Tl4As in P4/nbm; r2SCAN+rVV10; convex hull distance ΔE_hull: 27 meV per atom; cohesive energy of the solid: 2.49 eV/atom; DOS at EF: 0.35 per eV per atom; bare Sommerfeld coefficient: 4.20 mJ/(mol K²); mass per unit volume: 10.01 g/cm³; formation energy with SOC: 0.039 eV/atom
Ti2Pt15Sn3 in R-3m; r2SCAN, harmonic, at constant volume; Cv (r2SCAN, harmonic, T = 298 K): 484 J/(mol K)
CuCoAlO4 in P4122, no. 91; r2SCAN+U; DOS at EF: 0.08 per eV per atom; bare Sommerfeld coefficient: 1.26 mJ/(mol K²); mass per unit volume: 5.43 g/cm³
Ni2Co3Pd in P-6m2, no. 187, -1.5% (11-20) biaxial strain, out-of-plane dimension fixed; PBEsol+DMFT; Sommerfeld coefficient: 137.70 mJ/(mol K²)
AuP in Imma, no. 74; DFT-r2SCAN; isochoric molar heat capacity at 50 K: 19.0 J/(mol K); isochoric molar heat capacity at 100 K: 27.8 J/(mol K); isochoric molar heat capacity at 200 K: 38.6 J/(mol K); isochoric molar heat capacity at 298 K: 43.6 J/(mol K); isochoric molar heat capacity at 600 K: 48.2 J/(mol K); isochoric molar heat capacity at 1000 K: 49.2 J/(mol K)
CaCo3V4O12 in P1, no. 1; r2SCAN+U; isochoric molar heat capacity at 50 K: 46 J/(mol K); isochoric molar heat capacity at 100 K: 144 J/(mol K); isochoric molar heat capacity at 200 K: 302 J/(mol K); isochoric molar heat capacity at 298 K: 384 J/(mol K); isochoric molar heat capacity at 600 K: 464 J/(mol K); isochoric molar heat capacity at 1000 K: 486 J/(mol K)
Pd11In5 in P2/m, no. 10; DFT-r2SCAN; convex hull distance ΔE_hull: 7 meV per atom; cohesive energy of the solid: 4.11 eV/atom; DOS at EF: 0.23 per eV per atom; bare Sommerfeld coefficient: 8.8 mJ/(mol K²); mass per unit volume: 11.07 g/cm³
TiIr2B4 in Immm, no. 71; PBEsol+DMFT; Sommerfeld coefficient: 4.564 mJ/(mol K²)
TiNi8 in I4/mmm, no. 139; PBEsol+DMFT; Sommerfeld coefficient: 63.144 mJ/(mol K²)
LiPtIn2 in Fm-3m; PET-OMAD-S (machine-learned potential); lowest zone-center optical phonon frequency (negative if imaginary): 113.8 cm-1; orientation-averaged linear thermal expansion coefficient αL(300 K): 16.70 ppm/K; Grüneisen parameter at room temperature: 2.088; constant-pressure heat capacity at room temperature: 96.96 J/(mol K); third-law entropy at 298.15 K: 153.96 J/(mol K)
Ba4Ag3Au in Pmm2, no. 25; DFT-r2SCAN; convex hull distance ΔE_hull: 5 meV per atom; cohesive energy of the solid: 2.92 eV/atom; DOS at EF: 0.76 per eV per atom; bare Sommerfeld coefficient: 14.32 mJ/(mol K²); mass per unit volume: 6.23 g/cm³; formation energy with SOC: -0.391 eV/atom
Cu5Ni3 in Cmmm, no. 65; PBEsol+DMFT; Sommerfeld coefficient: 23.496 mJ/(mol K²)
MgIn12Bi7 in R-3, no. 148; r2SCAN+rVV10; convex hull distance ΔE_hull: 81 meV per atom; cohesive energy of the solid: 2.54 eV/atom; DOS at EF: 0.42 per eV per atom; bare Sommerfeld coefficient: 20.0 mJ/(mol K²); mass per unit volume: 8.26 g/cm³; formation energy with SOC: 0.025 eV/atom
Ra2Au in Pnnm, no. 58; DFT-r2SCAN; convex hull distance ΔE_hull: 0.0 meV per atom; cohesive energy of the solid: 2.64 eV/atom; DOS at EF: 0.77 per eV per atom; bare Sommerfeld coefficient: 5.46 mJ/(mol K²); mass per unit volume: 6.73 g/cm³; formation energy with SOC: -0.519 eV/atom
Fe3Pd4Pt in Pmma, no. 51; DFT-r2SCAN; convex hull distance ΔE_hull: 58 meV per atom; cohesive energy of the solid: 4.66 eV/atom; DOS at EF: 0.43 per eV per atom; bare Sommerfeld coefficient: 8.08 mJ/(mol K²); mass per unit volume: 11.58 g/cm³; formation energy with SOC: -0.142 eV/atom
Ba2As7Br in P21/m, no. 11; r2SCAN, harmonic, at constant volume; Cv (r2SCAN, harmonic, T = 298 K): 239 J/(mol K)
La2Ni4CuGa3 in P-4m2, no. 115; DFT-r2SCAN; convex hull distance ΔE_hull: 40 meV per atom; cohesive energy of the solid: 4.34 eV/atom; DOS at EF: 0.68 per eV per atom; bare Sommerfeld coefficient: 16.0 mJ/(mol K²); mass per unit volume: 7.64 g/cm³
Cs2Se3 in Cmc21, no. 36; r2SCAN+rVV10; vibrational contribution to the entropy at 50 K: 63.0 J/(mol K); vibrational contribution to the entropy at 100 K: 127.0 J/(mol K); vibrational contribution to the entropy at 200 K: 205.0 J/(mol K); vibrational contribution to the entropy at 298 K: 253.0 J/(mol K); vibrational contribution to the entropy at 600 K: 339.0 J/(mol K); vibrational contribution to the entropy at 1000 K: 402.5 J/(mol K)
Sc2Ti2O7 in C2/m, no. 12; r2SCAN, harmonic, at constant volume; Cv (r2SCAN, harmonic, T = 298 K): 204 J/(mol K)
Co2AlGe in Fm-3m; DFT-r2SCAN; convex hull distance ΔE_hull: 56 meV per atom; cohesive energy of the solid: 4.50 eV/atom; DOS at EF: 0.27 per eV per atom; bare Sommerfeld coefficient: 2.52 mJ/(mol K²); mass per unit volume: 7.85 g/cm³
Ca2Rh4GaAs3 in P-4m2, no. 115; DFT-r2SCAN; convex hull distance ΔE_hull: 50 meV per atom; cohesive energy of the solid: 4.60 eV/atom; DOS at EF: 0.43 per eV per atom; bare Sommerfeld coefficient: 10.2 mJ/(mol K²); mass per unit volume: 7.40 g/cm³
LaNi2P2 in I4/mmm, no. 139, P = 2.5 GPa; PBEsol+DMFT; Sommerfeld coefficient: 4.735 mJ/(mol K²); vs measured: LaNi2P2 (I4/mmm): Sommerfeld coefficient 7.4 mJ/(mol K²) (at low temperatures, from the heat capacity, on a polycrystal)
Sc7Pt2Te2 in Imm2; DFT-r2SCAN; convex hull distance ΔE_hull: 3 meV per atom; cohesive energy of the solid: 5.08 eV/atom; DOS at EF: 0.74 per eV per atom; bare Sommerfeld coefficient: 19.2 mJ/(mol K²); mass per unit volume: 6.45 g/cm³; formation energy with SOC: -1.064 eV/atom
AuZr2O2 in I4/mmm, no. 139; DFT-r2SCAN; convex hull distance ΔE_hull: 117 meV per atom; cohesive energy of the solid: 6.47 eV/atom; DOS at EF: 0.43 per eV per atom; bare Sommerfeld coefficient: 5.05 mJ/(mol K²); mass per unit volume: 9.18 g/cm³; formation energy with SOC: -2.381 eV/atom